Calculated properties

r2SCAN gives Sn₄Sr [Cmcm, no. 63] an E_hull of 69 meV atom⁻¹, a cohesive energy of the solid of 3.26 eV per atom, an electronic density of states at the Fermi level N(E_F) of 0.46 per eV per atom, an unenhanced Sommerfeld coefficient γ of 5.45 mJ/(mol K²), a ρ_calc of 6.44 g/cc and a ΔE_f with SOC of -0.293 eV per atom. When it is measured, the Sommerfeld coefficient is 9.7 mJ/(mol K²) (roughly, from the low-temperature heat capacity, on a single crystal).
r2SCAN predicts that AlNiPtRh [I-4m2, no. 119] has an E_hull of 27 meV atom⁻¹, a cohesive energy of the solid of 5.47 eV per atom, an electronic density of states at the Fermi level N(E_F) of 0.58 per eV per atom, an unenhanced Sommerfeld coefficient γ of 5.48 mJ/(mol K²), a ρ_calc of 12.01 g/cc and a ΔE_f with SOC of -0.620 eV per atom.